We ran r2SCAN with HSE06 band edges on the H-terminated diamond(001)–TaGe₂ interface (remark: this method failed its lab check) and found that its electron injection barrier is 4.95 eV and its hole injection barrier is 0.35 eV. When W vacancy diffusion in α-W (path: the easiest) is calculated with r2SCAN on a learned potential's paths, the E_m is 1.93 eV. When SnSSe [Cmc21] is calculated with B1WC, the computed bandgap is 1.66 eV. Experiment gives SnSSe (alloy, P-3m1) a band gap of 1.59 eV (nanostructure, diffuse reflectance). We ran r2SCAN+rVV10 with HSE06 band edges on Fe(110) on top of CaF₂(111) (fluorite type) and found that its electron injection barrier is 3.44 eV. We ran DFT (r2SCAN) on the (112̄0) ordered AlP₀.₄Sb₀.₆ surface [R3m, #160] (6.2 Å thick layer) and found that its surface energy per unit area is 0.70 J m-2. When Ag2CdSnSe2S2 [Fmm2] is calculated with r2SCAN+rVV10, the linear strain along a (%) per 1% increase in volume is 0.39, the percentage b-axis strain at 1% volumetric strain is 0.30 and the percent change in lattice parameter c per 1% change in volume is 0.32. We ran r2SCAN+rVV10 on C₆H₁₆CoN₁₀O₈ [P1̄, #2] ((001) biaxial strain, ε_∥ = +3.6%, ε_⊥ = 0) and found that its magnetization M is 0.07 Bohr magnetons per atom. When BaF₆V₂ [P3̄1m, #162] is calculated with r2SCAN+U, the first-neighbor distance r(V–F) is 2.09 Å and the first-neighbor distance r(Ba–F) is 2.60 Å. We ran DFT (r2SCAN) on Na₄Ru(NO₂)₆·H₂O [C2/c, #15] and found that its ruthenium 4d occupation number per atom is 6.8, its normalized first moment of the occupied Ru 4d projected density of states about the VBM is -1.16 eV, its nitrogen 2p occupation number per atom is 2.5, its normalized first moment of the occupied N 2p projected density of states about the VBM is -7.16 eV, its hydrogen 1s occupation number per atom is 0.4 and its normalized first moment of the occupied H 1s projected density of states about the VBM is -7.64 eV. We ran HSE06, corrected for spin-orbit coupling on AsSe₃Tl₃ [R3m, #160] and found that its computed bandgap is 1.33 eV. Measurements on it find a band gap of 1.3 eV. We ran r2SCAN+U on CaMn7O12 [Im-3] and found that its magnetization M is 1.35 Bohr magnetons per atom. We ran DFT (r2SCAN) on Ge₄Ni₄Sr [I4/m, #87] and found that its unsigned quadrupole coupling constant (QCC) of Ni is 5.20 MHz, its position of the highest-frequency peak in the nickel NQR spectrum is 2.81 MHz, its V_zz(Ge) is 6.91 ×10²¹ V/m², its η of the EFG at Ge is 0.53, its unsigned quadrupole coupling constant (QCC) of Ge is 32.8 MHz and its position of the highest-frequency peak in the germanium NQR spectrum is 5.33 MHz. When IrO₅V₂ [Pc, #7] is calculated with r2SCAN+U, the average volume per atom is 10.5 Å^3/atom. When LiScI4 [C2/m] is calculated with r2SCAN shifted to the HSE06 gap+SOC, the index of refraction at 589 nm for light polarized 59° from the c-axis is 2.23, the refractive index n_b at 589 nm is 2.37 and the refractive index n at 31° from [100] (λ = 589 nm) is 2.42. When Al_Si in HP2-S₂Si [P2₁/c, #14] (Wyckoff 4e, fractional coordinates (0.37, 0.13, 0.0), defect formation energy minimized over allowed chemical potentials) is calculated with r2SCAN with HSE06 band edges (remark: further charges may be stable), the energy of formation for net charge +3 with the electron chemical potential at the VBM is 1.78 eV, the energy of formation for net charge +1 with the electron chemical potential at the VBM is 1.63 eV, the energy of formation for net charge 0 with the electron chemical potential at the VBM is 1.04 eV and the energy of formation for net charge -1 with the electron chemical potential at the VBM is 2.14 eV. When CoInTeO6 [P312] is calculated with r2SCAN+U, the distance to the convex hull is 0.0 meV atom⁻¹, the density is 6.64 g/cm3 and the SOC-corrected formation energy is -1.443 eV per atom. When La2Pd3PtP4 [P-4m2] is calculated with DFT (r2SCAN), the V_zz(La) is -3.39 ×10²¹ V/m², the η of the EFG at La is 0.36, the unsigned quadrupole coupling constant (QCC) of La is 16.9 MHz and the position of the highest-frequency peak in the lanthanum NQR spectrum is 3.57 MHz. We ran DFT (r2SCAN) on CaMgAg2 [P4/mmm] and found that its average QTAIM atomic volume of Ca is 14.8 Å³, its average QTAIM atomic volume of Mg is 7.0 Å³ and its average QTAIM atomic volume of Ag is 32.2 Å³. We ran r2SCAN+U on CaLaMnMoO₆ [Pc, #7] and found that its average phonon frequency of the Ca atoms is 195 1/cm, its average phonon frequency of the La atoms is 126 1/cm, its average phonon frequency of the Mn atoms is 201 1/cm, its average phonon frequency of the Mo atoms is 251 1/cm and its average phonon frequency of the O atoms is 384 1/cm. We ran DFT (r2SCAN) on Cu₂MgS₄Sb [I4̄2m, #121] (remark: metallic, and in good metals electrons carry most of the heat) and found that its Pugh's ratio B/G is 8.14, its P-wave velocity V_P is 4.43 km/s, its S-wave velocity V_S is 1.44 km/s, its average sound speed v_avg is 1.64 km/s, its Debye characteristic temperature is 176 K and its lower limit of lattice thermal conductivity is 0.53 W/(m K). When N_O in BaGa₂Ge₂O₈ [P2₁/c, #14] (Wyckoff 4e, fractional coordinates (0.01, 0.08, 0.3), defect formation energy minimized over allowed chemical potentials) is calculated with r2SCAN with HSE06 band edges, the formation energy ΔE_f with the Fermi level at the center of the bandgap is 2.80 eV. We ran DFT (r2SCAN) on Ge₇Ni₂Y₃ [Cmmm, #65] and found that its perceptual lightness L* is 81, its CIELAB a* (+ red, − green) is 2, its b* value is 5 and its metric chroma C*_ab is 5. When AlLa₃Y₂ [P4/mmm, #123] is calculated with DFT (PBEsol), the c-axis resistivity–mean free path product is 23.73 10⁻¹⁶ Ω m². We ran DFT (r2SCAN) on Ge₂NbTi₂ [P4/mbm, #127] and found that its interband imaginary permittivity ε″ at 0.5 eV is 51, its interband imaginary permittivity ε″ at 0.75 eV is 35, its interband imaginary permittivity ε″ at 1 eV is 36, its interband imaginary permittivity ε″ at 1.25 eV is 30, its interband imaginary permittivity ε″ at 1.5 eV is 25 and its interband imaginary permittivity ε″ at 2 eV is 20. We ran DFT (r2SCAN) on the (21̄1̄2) GaO₆SbTh surface [P312, #149] and found that its surface energy per unit area is 1.30 J m-2. When Br₈Ga₂KPa [P2/m, #10] is calculated with r2SCAN+rVV10, the V_zz(K) is 1.21 ×10²¹ V/m², the η of the EFG at K is 0.83, the unsigned quadrupole coupling constant (QCC) of K is 1.76 MHz, the position of the highest-frequency peak in the potassium NQR spectrum is 0.977 MHz, the V_zz(Ga) is 5.98 ×10²¹ V/m² and the η of the EFG at Ga is 0.63. When the (120) surface of Ta9VO25 [I-4] (ending in O over O, O and O) is calculated with DFT (r2SCAN), the surface energy per unit area is 1.46 J m-2. When BeCu₂GeSe₄ [I4̄2m, #121] is calculated with DFT (r2SCAN), the perceptual lightness L* is 59, the CIELAB a* (+ red, − green) is -3, the b* value is 3 and the metric chroma C*_ab is 4. When ZrCoRhSi2 [I-4m2] is calculated with DFT (r2SCAN), the zirconium 4d occupation number per atom is 3.1, the mean energy of the filled zirconium 4d states measured from the Fermi level is -2.65 eV, the cobalt 3d occupation number per atom is 8.0, the mean energy of the filled cobalt 3d states measured from the Fermi level is -2.04 eV, the rhodium 4d occupation number per atom is 8.4 and the mean energy of the filled rhodium 4d states measured from the Fermi level is -3.79 eV. When ordered ZrTe₀.₅Se₀.₅ [Pmc2₁, #26] is calculated with DFT (r2SCAN), the average DOS within approximately ±0.4 eV of the Fermi level is 0.395 states/eV per atom, the G_VRH is 48.76 GPa, the Young's modulus (Voigt–Reuss–Hill average) is 124.5 GPa, the Γ-point frequency of the computational cell's topmost phonon branch is 231.0 1/cm, the polycrystalline Poisson's ratio ν (Hill average) is 0.276 and the longitudinal sound velocity v_l (polycrystalline) is 4.732 km/s. We ran PET-OMat-S (machine-learned potential) on BMg₂ [P3̄m1, #164] and found that its G_VRH is 41.95 GPa, its Young's modulus (Voigt–Reuss–Hill average) is 102.4 GPa, its elastic tensor component C11 is 169.4 GPa, its elastic tensor component C12 is 28.29 GPa, its elastic tensor component C13 is 15.88 GPa and its elastic tensor component C33 is 106.1 GPa. When CaAl₄O₇(100) covered by BaCu₂O₂(001) is calculated with r2SCAN+rVV10 with HSE06 band edges, the E_v(film) - E_v(substrate) is 2.10 eV and the E_c(film) - E_c(substrate) is -1.19 eV.